When Y3Mg2 (space group P4/mmm) (at 1.5 GPa) is calculated with MEAM (force field), the volume is 27.0 Å³/atom.
We ran r2SCAN+rVV10 on La2NiRhBi4 (space group P-4m2) and found that its resistivity times mean free path along worst axis is 43.1 ×10⁻¹⁶ Ω m².
When Al0.5In0.5P (alloy, F-43m) is measured, the smallest direct gap is 2.69 eV (film, 5 K). When InAlP2 (space group P3m1) is calculated with DD-RSH-CAM, the computed smallest direct gap is 2.373 eV.
We ran HISS+SOC on the (11-20) Ga2MoTa3C2 surface (space group P3m1) (4.6 Å film) and found that its density of states within about 0.2 eV of the Fermi level is 0.288 states/eV per atom.
When Sr3YFe2O9 (space group P-3m1) is calculated with r2SCAN+U, the plasma frequency is 2.20 eV, the rms Fermi velocity is 4.16 ×10⁵ m/s, the resistivity times mean free path is 42.9 ×10⁻¹⁶ Ω m², the lowest plasma frequency is 2.19 eV, the highest plasma frequency is 2.23 eV and the resistivity times mean free path along best axis is 42.0 ×10⁻¹⁶ Ω m².
We ran r2SCAN meta-GGA on SrAgNa2F8 (space group P-1) and found that its electron mass (at 19° from the normal to the ac plane) is 8.2 m_e.
We ran r2SCAN meta-GGA on the (-111) Ga8Cu7NaO16 surface (space group P1) (remark: perhaps lowered by a distortion) and found that its surface energy is 0.87 J/m2.
When Ga_Si in Heusler Co2MnSi (space group Fm-3m) (1 in 8) is calculated with r2SCAN+rVV10, the substitution energy is 0.94 eV.